## ClFK2 (R-3m, no. 166)
HSE06 hybrid DFT results
theoretical band gap: 6.34 eV

## AcCs2Np3O12 (C2/m, no. 12)
r²SCAN+U results
theoretical band gap: 1.41 eV

## AgCrHfSe4 (Imma, no. 74)
r2SCAN meta-GGA results
theoretical band gap: 0.78 eV

## Bi2Te2S (R3m)
HSE06 hybrid DFT results
theoretical band gap: 1.25 eV
experiment: Bi2Te2S (R-3m): band gap 0.22 eV (polycrystal, from the Seebeck coefficient against temperature)

## Ba3Br8Eu (I4/mmm, no. 139)
HSE06 hybrid DFT results
theoretical band gap: 3.76 eV

## NdScO3 (neodymium scandium oxide) (Pnma, no. 62), geometry: r2SCAN
CAM-B3LYP results
remark: 4f levels left out
theoretical band gap: 9.37 eV
experiment: NdScO3 (Pnma): optical gap 5.52 eV (extrapolated as a direct edge, at an unstated temperature, by spectroscopic ellipsometry, on a film)

## MgCdSn2P4 (I-4)
DD-r²SCANH with spin-orbit coupling results
theoretical band gap: 1.82 eV

## SrTh4V6O24 (C2)
r²SCAN+U results
theoretical band gap: 3.44 eV

## As2Cd3O8 (P-1, no. 2)
HSEsol results
theoretical band gap: 3.40 eV

## Ga3PNSb (Cm)
HISS+SOC results
theoretical band gap: 0.00 eV

## ordered In0.875Al0.125P (F-43m, no. 216)
r²SCAN+rVV10 results
theoretical band gap: 1.34 eV

## LaSc2Zn (P4/mmm, no. 123)
HSE06 hybrid DFT results
theoretical band gap: 0.00 eV

## In4MgSr5, (110)-oriented film, thickness ~9 Å, Ga replacing the outermost In atoms
HSE06 hybrid DFT results
theoretical band gap: 0.00 eV

## Tutton salt Rb2Mg(SO4)2·6H2O
HSE06 hybrid DFT results
theoretical band gap: 7.05 eV

## ordered Sr0.5Ca0.5I2 (Cmmm, no. 65)
GW (G₀W₀@r²SCAN) results
theoretical band gap: 6.17 eV

## LiO2 (lithium superoxide) (Pbca, no. 61)
HSE06 hybrid DFT results
theoretical band gap: 2.14 eV